DFT results

We ran DFT (r2SCAN) on BaMgPdPtO6 (#162) and found that its formation energy is -1.6 eV/atom. When C8H2Cl4O4 (#12) is calculated with rVV10 (remark: doubtful), the hole effective mass (harmonic mean over directions) is 4.471 m_0. When Mg7In5 (#12) is calculated with DFT (r2SCAN), the C11 is 69.2 GPa, the C12 is 37.9 GPa, the C13 is 33.3 GPa, the C22 is 53.7 GPa, the C23 is 36.8 GPa and the C33 is 62.4 GPa. When orthorhombic LaScO3 (Pnma) is calculated with DFT (r2SCAN), the lowest Γ-point phonon frequency excluding acoustic modes (imaginary reported as negative) is 91.65 cm-1, the average electronic part of the relative permittivity is 4.629 and the orientationally averaged refractive index in the long-wavelength limit is 2.152. In experiments on LaScO3 (Pnma), the refractive index is 2.15 (film, ellipsometry at 400 nm). We ran r2SCAN with HSE06 band edges on the N_{O} defect in double perovskite Ba2ZnMoO6 and found that its transition level ε(2+/3+) measured from the VBM is 1.22 eV and its transition level ε(2+/3+) measured down from the CBM is 2.40 eV. When Na2Sb2(C2O4)F6 (#15) is calculated with DFT (r2SCAN), the root-mean-square displacement of sodium atoms along a at 298 K is 0.139 Å, the b-axis RMS displacement of Na at 298 K is 0.132 Å, the root-mean-square displacement of sodium along the c axis at 298 K is 0.153 Å, the root-mean-square displacement of antimony atoms along a at 298 K is 0.107 Å, the b-axis RMS displacement of Sb at 298 K is 0.127 Å and the root-mean-square displacement of antimony along the c axis at 298 K is 0.122 Å. We ran r2SCAN+rVV10 shifted to the HSE06 gap on BaYAuSeS2 (#63) and found that its n∞ is 2.58, its high-frequency dielectric constant ε∞ is 6.68, its n at 589 nm is 2.79, its long-wavelength Δn is 0.065, its birefringence Δn at 589 nm is 0.094 and its lowest photon energy with direct absorption coefficient α_dir ≥ 1 μm⁻¹ is 2.47 eV. We ran r2SCAN+rVV10 with HSE06 band edges on the Co_{Te} defect in Bi2WO4(TeO3)2 (#15) (growth conditions giving the lowest defect formation energy) (remark: further charges may be stable) and found that its midgap formation energy is 2.01 eV. We ran hybrid DFT (HSE06) on Ba2LuTaO6 (Fm-3m) and found that its cell volume per atom is 15 Å³/atom. When electrons in Bi2O2S (I4/mmm) is calculated with HSE06 + spin-orbit coupling, the absolute Seebeck coefficient S(T = 900 K) at doping level N = 1e+18 cm⁻³ is -463 uV/K, the absolute Seebeck coefficient S(T = 900 K) at doping level N = 1e+19 cm⁻³ is -274 uV/K and the absolute Seebeck coefficient S(T = 900 K) at doping level N = 1e+20 cm⁻³ is -129 uV/K. We ran HSE06 + spin-orbit coupling on hole carriers in Sr2SeS (#166) and found that its absolute Seebeck coefficient S(T = 600 K) at doping level N = 1e+18 cm⁻³ is 598 uV/K, its absolute Seebeck coefficient S(T = 600 K) at doping level N = 1e+19 cm⁻³ is 402 uV/K, its absolute Seebeck coefficient S(T = 600 K) at doping level N = 1e+20 cm⁻³ is 220 uV/K and its absolute Seebeck coefficient S(T = 600 K) at doping level N = 1e+21 cm⁻³ is 88 uV/K. When the Vac_{As}-Sn_{In} complex in CuAu-type InGaAs2 (ordered alloy structure) is calculated with hybrid DFT (HSE06), the pair binding energy ((Sn_{In}–Vac_{As})²⁺ formed from Sn_{In}⁺ + Vac_{As}⁺, energy cost of separating the pair) is -0.04 eV and the pair binding energy ((Sn_{In}–Vac_{As})⁰ formed from Sn_{In}⁺ + Vac_{As}⁺ + 2 e⁻, energy cost of separating the pair) is 0.11 eV. We ran r2SCAN+rVV10 on Pd (001) on baddeleyite-type HfO2 (−111) and found that its vertical distance across the interface is 1.62 Å. We ran r2SCAN+rVV10 on Rb2LiInAs2 (#72) and found that its energy spacing of the two uppermost valence bands is 0.11 eV. When Li3Ca2USe6 (C2/m) is calculated with DFT (r2SCAN), the one-dimensional rms displacement of Li atoms at 0 K is 0.119 Å, the one-dimensional rms displacement of Ca atoms at 0 K is 0.053 Å, the one-dimensional rms displacement of U atoms at 0 K is 0.031 Å and the one-dimensional rms displacement of Se atoms at 0 K is 0.045 Å. When In3RhGa2 (#71) (in the Mg3RhGa2 lattice) is calculated with DFT (r2SCAN), the density of states N(E) averaged over approximately EF ± 0.2 eV is 0.405 states/eV per atom.